First-principles data

Formula, Space group, Case, expt., Functional, Remark, Result
CdGa4P4S, R3m, "P vacancy, site 3a at 0 0 0.05", -, r²SCAN with HSE06 band edges, further charges may be stable, unpaired electrons (charge +3) 0.00; unpaired electrons (charge +1) 0.00; unpaired electrons (charge 0) 1; unpaired electrons (charge -1) 0.00; unpaired electrons (charge -2) 1
"trigonal La2O3 (0001)/hexagonal WSe2 (0001) heterointerface, lattice match 2", -, -, -, r²SCAN+rVV10 with HSE06 band edges, -, valence offset (film less substrate) -1.82 eV; conduction offset (film less substrate) 2.04 eV
monoclinic IrO2F, Cc, -, -, DFT-HSE06, -, calculated band gap with spin-orbit coupling 0.00 eV
trigonal Ca3HgSn2As2Se2 (0001), P-3m1, -, -, r²SCAN+rVV10, -, surface energy 0.24 J/m²
orthorhombic SmIrIn2, Cmcm, -, -, DFT-r2SCAN, -, phonon-limited resistivity at 300 K 35.0 μΩ cm
InO(NO3), P-1, -, -, r²SCAN+rVV10, -, shear modulus 18 GPa; Young's modulus 46 GPa
monoclinic Zn2CoF6, C2/c, -, -, r²SCAN+U, -, elastic constant (C44) 20.1 GPa; elastic constant (C55) 41.8 GPa; elastic constant (C66) 35.8 GPa; elastic constant (C15) -15.9 GPa; elastic constant (C25) 2.1 GPa; elastic constant (C35) -2.8 GPa
TiSi2 (010) [Cmcm] with a cubic Sc3InN (100) overlayer, -, -, -, r²SCAN+rVV10, -, shortest distance across 2.67 Å
rhombohedral LiCoO2 (0001) with a hexagonal Pd2Si (11-21) overlayer, -, -, -, r²SCAN+rVV10, this method failed a lab check: work of separation, work of separation 0.86 J/m²
orthorhombic Ag2CuSn, Pmmm, -, -, DFT-HSE06, doubtful: it relaxed to a cell whose proportions differ from the given one's by over 8%, calculated band gap 0.00 eV
monoclinic Hf2Co4Ga3, C2/m, -, -, DFT-r2SCAN, -, elastic constant (C44) 64.7 GPa; elastic constant (C55) 47.9 GPa; elastic constant (C66) 78.1 GPa; elastic constant (C15) 14.0 GPa; elastic constant (C25) 11.8 GPa; elastic constant (C35) -9.3 GPa
monoclinic Rh5NiIn6, P2/m, "neutral missing Rh atom (site 2 of 3), 24 atoms per supercell, pure elements as reference", -, DFT-PBEsol, -, formation energy 0.82 eV
ScCuSn, P63mc, -, -, DFT-r2SCAN, -, mean interband ε2 from 800 to 2500 nm 14
Mg2PdCuGa4, Amm2, -, -, DFT-r2SCAN, -, quadrupole coupling size (Cu) 6.78 MHz; highest NQR line (Cu) 3.89 MHz
LiCaYBr6, P-31c, "Ca on Li's site, in the growth that favours it most", -, r²SCAN+rVV10 with HSE06 band edges, further charges may be stable, formation energy with Fermi level in mid gap -0.91 eV
Li4V3OF11, P1, -, -, r²SCAN+U, -, density 3.36 g/cm³; energy above competing phases 38 meV/atom
tetragonal Ru2CuO6 (100), P4_2/mnm, 9.0 Å thin film, -, vdW-DF, -, work function 6.12 eV
orthorhombic SrAcPt2, Amm2, -, -, DFT-r2SCAN, -, unscreened plasma energy of free electrons 4.20 eV; least unscreened plasma energy over polarisations 3.84 eV; lowest plasmon 6.85 eV; sunlight absorbed by an opaque piece 52 %; daylight through a 10 nm film 29 %; width of hyperbolic range 0.00 eV
monoclinic C8H12Ag2FeN4O2S2, P2_1/c, -, -, r²SCAN+rVV10, -, electron mass within layers 0.89 m_e; electron density of states mass 0.69 m_e; effective density of conduction states at 300 K 1.4e+19 per cm³; distance to the next conduction band 0.21 eV; hole mass 15 m_e; hole mass within layers 12 m_e
"non-crystalline germanium-arsenic-selenium (25 at.% Ge, 14 at.% As and 61 at.% Se)", -, -, -, r²SCAN+rVV10, a learned potential made the glass; this method failed its lab check; its conductivities tend to be low, Allen-Feldman thermal conductivity (100 K) 0.132 W/(m K); Allen-Feldman thermal conductivity (150 K) 0.142 W/(m K); Allen-Feldman thermal conductivity (200 K) 0.146 W/(m K); Allen-Feldman thermal conductivity (250 K) 0.149 W/(m K); Allen-Feldman thermal conductivity (400 K) 0.151 W/(m K); Allen-Feldman thermal conductivity (500 K) 0.152 W/(m K)
hexagonal VB2, -, -, -, DFT-r2SCAN, -, unscreened plasma energy of free electrons 6.16 eV; least unscreened plasma energy over polarisations 5.81 eV; lowest plasmon 11.70 eV; interband onset 0.64 eV; plasmonic quality −ε1/ε2 at 633 nm 0.51; sunlight absorbed by an opaque piece 37 %
rhombohedral Ag6GeF12, R-3, -, -, DFT-r2SCAN, -, resistivity times mean free path along worst axis 335 ×10⁻¹⁶ Ω m²; spin polarisation of current -100 %
triclinic Y6CuBr10, P-1, -, -, r²SCAN+rVV10, -, volume 29.9 Å³ per atom
monoclinic LaPdScTe3, P2_1/m, n-type carriers, -, r²SCAN + SOC, "The undoped crystal's own electrons and holes change the coefficient by 10 μV/K or more up to 10²⁰ per cm³ at 300 K, up to 10²⁰ at 600 K and up to 10²⁰ at 900 K, and the second set's often at heavier doping and lower temperature too. Those values hang on the overlap, and on giving electrons and holes the same relaxation time. r2SCAN can close a real gap. HSE06 gives these bands no gap", Seebeck coefficient at 300 K (doping 1e+18 per cm³) -3 μV/K; Seebeck coefficient at 300 K (doping 1e+19 per cm³) -5 μV/K; Seebeck coefficient at 300 K (doping 1e+20 per cm³) -23 μV/K; Seebeck coefficient at 300 K (doping 1e+21 per cm³) -25 μV/K
tetragonal Y3Ag2, I4/mmm, -, -, DFT-r2SCAN, -, electrons outside the atoms per formula unit 0.20
cubic MgAg (110) with a monoclinic NbAs2 (20-1) overlayer, -, -, -, r²SCAN+rVV10, -, work of separation 1.89 J/m²; shortest distance across 2.56 Å; contact potential 1.00 eV
hexagonal SrLaPd2Sb2, P6_3/mmc, -, -, r²SCAN+rVV10, -, quadrupole coupling size (Pd) 136 MHz; highest NQR line (Pd) 40.9 MHz; field gradient Vzz (Sb) -13.1 ×10²¹ V/m²; field gradient's asymmetry (Sb) 0.00; quadrupole coupling size (Sb) 172 MHz; highest NQR line (Sb) 51.6 MHz
tetragonal Ag2CuTiS4, I-42m, "vanadium substituting for Ti, 1 in every 4 substituted", -, DFT-r2SCAN, -, substitution energy 0.82 eV
V3Zr on amorphous ZrO2, -, -, -, r²SCAN with HSE06 band edges, a learned potential made the glass; doubtful, hole barrier 4.12 eV
MnP-type IrSi, Pnma, -, "formation enthalpy -128.8 kJ/mol (powder, high-temperature direct synthesis calorimetry)", DFT-HSE06, -, formation energy -0.88 eV per atom
monoclinic ScBi2AlO6, P2_1/c, "Pb substituting for Bi, 1 in every 8 substituted", -, DFT-r2SCAN, -, lattice constant a 5.451 Å; lattice constant b 5.603 Å; lattice constant c 9.516 Å; mean distance from the doped site to its 8 nearest neighbours 2.571 Å; change in volume per atom -0.004 %
Cu(BF4)F, P4/n, -, -, DFT-HSE06, -, calculated least direct gap 4.98 eV